{"compound": "KO3Br", "space_group": "R3m", "system": "+2.4% biaxial strain in the (0001) plane", "method": "vdW-DF-cx", "V/N [Å³/atom]": 16.9, "experimental value": "unstrained KO3Br (R3m): volume 16.95 Å³/atom (diffraction)"}
{"compound": "Rb2KZn2F7", "space_group": "I4/mmm", "method": "HSE06", "calculated band gap [eV]": 6.66}
{"compound": "La2Hg2Cd12Zn3", "space_group": "R-3m", "method": "PBEsol, quasi-harmonic to first order", "αL (directional mean, 300 K, PBEsol) [ppm/°C]": 22.5, "PBEsol Grüneisen parameter γ at 300 K": 2.40, "PBEsol temperature derivative of pressure at constant volume at 300 K [MPa/K]": 4.68}
{"compound": "Li3Mg3Ag2", "space_group": "Amm2", "system": "+2% equibiaxial strain in (001), other strain components zero", "method": "PBEsol", "calculated band gap [eV]": 0.00}
{"compound": "Tilden's reagent (NOCl)", "space_group": "Pnma", "method": "r2SCAN+rVV10", "magnetization M [μ_B/atom]": 0.00}
{"compound": "zirconium silicon sulfide (ZrSiS)", "space_group": "P4/nmm", "method": "PBE", "lowest ω_opt(Γ) (< 0 if imaginary) [cm-1]": 129.9}
{"compound": "ThCuSi", "space_group": "P63/mmc", "method": "r2SCAN+rVV10", "heat of formation [eV atom⁻¹]": -0.68}
{"compound": "NiCr2S2Cl4", "space_group": "P-1", "method": "r2SCAN", "heat of formation [eV atom⁻¹]": -1.15}
{"compound": "Ti3Mo", "space_group": "Fm-3m", "method": "r2SCAN", "calculated density [g/cm³]": 6.01, "signed distance to the hull of all other phases (positive above) [meV atom⁻¹]": 57, "cohesive energy (E_coh) [eV atom⁻¹]": 4.93, "electronic DOS g(EF) [per eV per atom]": 1.28}
{"compound": "W2PSe4Cl3", "space_group": "R3", "method": "r2SCAN+rVV10 with independent particles and HSE06's gap", "high-frequency dielectric constant ε∞ in the independent-particle approximation": 7.37, "polarization anisotropy of the absorption onset [eV]": 1.05, "maximum theoretical power conversion efficiency (PCE) of a solar absorber layer 500 nm thick [%]": 21.9, "linear absorption coefficient at a wavelength of 589 nm [per μm]": 8.67}
{"compound": "LiTc", "space_group": "P-6m2", "system": "treated as non-magnetic", "method": "r2SCAN", "calculated density [g/cm³]": 5.68, "cohesive energy (E_coh) [eV atom⁻¹]": 3.76, "electronic DOS g(EF) [per eV per atom]": 0.80}
{"compound": "Cs3LiBS4", "space_group": "P-1", "method": "r2SCAN", "V/N [Å³/atom]": 32.4}
{"compound": "MgMnBr6", "space_group": "R-3", "method": "r2SCAN+rVV10", "calculated density [g/cm³]": 4.54, "signed distance to the hull of all other phases (positive above) [meV atom⁻¹]": 111, "cohesive energy (E_coh) [eV atom⁻¹]": 2.77}
{"compound": "NaNbO2", "space_group": "P63/mmc", "method": "rev-vdW-DF2", "heat of formation [eV atom⁻¹]": -2.40}
{"compound": "Cd3Hg3Se2Te4", "space_group": "P1", "system": "neutral Te vacancy (next to 3 Cd and 1 Hg), 24-atom cell", "method": "PBEsol", "calculated energy gap between occupied and unoccupied states [eV]": 0.185}
{"compound": "Y2Pt3Zn14", "space_group": "R-3m", "method": "r2SCAN", "calculated density [g/cm³]": 9.26, "cohesive energy (E_coh) [eV atom⁻¹]": 2.90, "electronic DOS g(EF) [per eV per atom]": 0.36}
{"compound": "BaIr2P2", "space_group": "I4/mmm", "method": "r2SCAN", "flat-surface solar absorptance [%]": 56, "plasmonic quality factor −ε1/ε2 at 633 nm": 0.00, "reflectivity R(λ = 633 nm) [%]": 38, "T_vis (10 nm film) [%]": 40}
{"compound": "CaH2O2", "space_group": "P-3m1", "system": "2D sheet, 1-layer slab", "method": "r2SCAN+D3(BJ)", "cleaving energy [J m-2]": 0.51}
{"compound": "InSbSTe2", "space_group": "R3m", "system": "2D sheet, 1-layer slab", "method": "PBE+D3(BJ)", "cleaving energy [J m-2]": 0.44}
{"compound": "HfZrN2", "space_group": "P4/mmm", "method": "r2SCAN", "heat of formation [eV atom⁻¹]": -1.91}
{"compound": "SrAuGe3", "space_group": "I4mm", "method": "isotropic Eliashberg theory in PBEsol", "isotropic Eliashberg Tc [K]": 0.7}
{"compound": "AlIn3N4", "space_group": "Cm", "method": "PBEsol", "V/N [Å³/atom]": 14.1}
{"compound": "NaAlSi3O8", "space_group": "C2", "system": "element: Na", "method": "a learned potential, harmonic, on a structure that the potential relaxed and DFT didn't", "lowest phonon frequency at cell-doubling wavevectors from a machine-learning potential (negative if imaginary) [cm-1]": 45}
{"compound": "KAuTe2", "space_group": "P4/mbm", "system": "no spin", "method": "r2SCAN+rVV10", "shear modulus G [GPa]": 11, "Young's modulus E [GPa]": 29}